Task: estimate the r²SCAN+rVV10 result for Cu (Fm-3m).
Answer: volume 11.4 Å³/atom
In experiments on Cu (Fm-3m), the volume is 11.79 Å³/atom (293 K, diffraction).

Task: estimate the PET-OMAD-S (machine-learned potential) result for cubic ordered NaBr0.25Cl0.75 (Pm-3m, #221).
Answer: volume 23.1 Å³/atom

Task: estimate the hybrid DFT (HSE06) result for triclinic Sm4Ni3WO12 (P-1, #2).
Answer: volume 11.9 Å³/atom

Task: estimate the hybrid DFT (HSE06) result for trigonal Ba4BN3H2 (P-3m1, #164).
Answer: volume 22.5 Å³/atom

Task: estimate the DFT (r2SCAN) result for tetragonal Cr4Ti4N7 (P4/mmm, #123).
Answer: volume 9.7 Å³/atom

Q: What does DFT (PBE) give for GeSi7 (Cmm2) (at 3 GPa)?
A: The volume is 21.3 Å³/atom.

Task: estimate the rev-vdW-DF2 result for TeCl6 (R-3).
Answer: volume 27.2 Å³/atom

Q: What does DFT (PBE) give for tetragonal ordered Zr0.5Hf0.5O2 (I41/a, #88)?
A: The volume is 11.4 Å³/atom.

Task: estimate the r²SCAN+rVV10 result for tetragonal BaTaN2 (P4/nmm, #129).
Answer: volume 16.9 Å³/atom

Task: estimate the DFT (PBEsol) result for monoclinic NaPdPb (P21/m, #11).
Answer: volume 24.9 Å³/atom

Q: What does r²SCAN+rVV10 give for orthorhombic LaTe3 (Cmcm, #63)?
A: The volume is 32.3 Å³/atom.

Q: What does DFT (PBE) give for rhombohedral Rb2LiAlF6 (R-3m, #166)?
A: The volume is 14.4 Å³/atom.